Calculated properties

| Formula | Symmetry | Case | Method | Remark | Result | experiment |
|---|---|---|---|---|---|---|
| InGa2N3 | Cm | +2% biaxial strain in the (100) plane | GGA-PBE | - | computed electronic band gap 0.4 eV | - |
| Rb2LiCuCl4 | Fddd | - | GGA-PBE | - | total magnetic moment per atom 0.0 Bohr magnetons per atom | - |
| LaRhSi2B | I4mm | - | PET-OMat, quasi-harmonic to first order, on a structure that the potential relaxed and DFT didn't | - | αL (directional avg., 300 K, ML potential) 14.3 ppm/K; Grüneisen parameter γ at 300 K (MLIP) 2.19; thermal pressure coefficient αK_T at 300 K (MLIP) 5.07 MPa/K; axial thermal expansivity along a at T = 300 K using a machine-learned force field 20.8 ppm/K; αb (300 K, MLIP) 20.8 ppm/K; axial thermal expansivity (1/c)(dc/dT) at 300 K from an ML potential 1.2 ppm/K | - |
| AlO(OH) | Pmn21 | - | r2SCAN+D4 | - | total magnetic moment per atom 0.0 Bohr magnetons per atom | - |
| BaNb2O5 | I-4m2 | - | r²SCAN | - | E_compound − E_competing phases 48 meV atom⁻¹; DOS(EF) 0.21 per eV per atom | - |
| silver monoiodide (AgI) | P6_3/mmc | - | r2SCAN+rVV10 | - | volume per atom 28 A^3/atom | AgI (P6mm): volume = 34.45 Å³/atom (diffraction) |
| cubic perovskite potassium magnesium hydride | - | - | r²SCAN | - | E_form -0.4 eV/atom | - |
| ZrV | Pm-3m | - | SevenNet-0 (machine-learned potential) | - | mixing energy relative to V and Zr in the Im-3m structure 274.4 meV atom⁻¹ | - |
| carborundum (SiC) | P-6m2 | -1% (0001) biaxial strain | GFN1-xTB (tight binding) | doubtful: it relaxed to a cell whose proportions differ from the given one's by over 8% | softest optical mode frequency at q = 0 (negative if unstable) 16.13 1/cm | - |
| Li2CuP | P6_3/mmc | - | HSE | - | computed electronic band gap 0.0 eV | - |
| hafnium zirconate (HfZrO4) | P-4m2 | - | r²SCAN | - | ε_inf 4.90; frequency of the lowest-lying optical mode 78 1/cm; highest phonon frequency at Γ with the non-analytical term correction 735 1/cm | - |
| YAgTe2 | R-3m | - | r2SCAN+rVV10 | - | D_calc 6.50 g/cc; E_compound − E_competing phases 61 meV atom⁻¹; cohesion energy 4.14 eV/atom | YAgTe2 (trigonal, CuScS2 type, P3m1): density = 6.6 g/cm³ (X-ray) |
| Si3Ge5 | Cm | - | GGA-PBEsol | doubtful: the gap is so narrow that the bands may be crossed or inverted | computed electronic band gap 0.1 eV | - |
| PdCuSn2 | P-3m1 | - | phonons alone in PBEsol, at 300 K | - | electron λ_mfp(300 K) 12.5 nm | - |
| Cs2RbAuGe4 | Pmn21 | - | r2SCAN+rVV10 | - | modulus of elasticity in shear 10 GPa; modulus of elasticity 26 GPa | - |
| BeZnS2 | P-4m2 | -1.2% uniaxial strain along [100] | GGA-PBEsol | - | lattice constant c 5.186 angstrom; D_calc 3.485 g/cc; average nearest-neighbor distance ⟨dNN⟩ 2.164 angstrom; shortest bond length from Zn to its first coordination sphere 2.292 angstrom; longest Zn–neighbour distance in the first coordination sphere 2.295 angstrom; average strain perpendicular to the loading direction 0.307 % | - |
| K2Lu5Au3O10 | R-3m | - | r2SCAN+rVV10 | - | D_calc 9.28 g/cc; E_compound − E_competing phases 69 meV atom⁻¹; cohesion energy 5.93 eV/atom | - |
| Cs3Cu3Sb2 | P-3m1 | - | HSEsol | - | E_form -0.3 eV/atom | - |
| Sc2GeHfO7 | Cm | - | GGA-PBE | - | me* 1.64 mₑ | - |
| Pb2HgTe3 | P-3m1 | - | HSE | - | computed electronic band gap 0.0 eV | - |
| KHgAs | P4/nmm | - | r²SCAN | - | D_calc 6.20 g/cc; E_compound − E_competing phases 121 meV atom⁻¹; cohesion energy 1.73 eV/atom; DOS(EF) 0.171 per eV per atom | - |
| Ca–P in 8 nm of Al1Ga18In17N36 | - | - | VASP (HSE06 on PBE+U geometries) | - | defect level above the VBM 0.8284 eV; classical barrier for electron capture 0.132 eV; log10 SRH carrier lifetime -8.30 s; internal quantum efficiency at 1000 A/cm² 30.8 % | - |
| ZnCdTe2 | P-4m2 | - | PET-OMAD-S (machine-learned potential) | - | volume per atom 31 A^3/atom | - |
| Na2PO3 | C2/m | - | r²SCAN | - | E_form -2.3 eV/atom | - |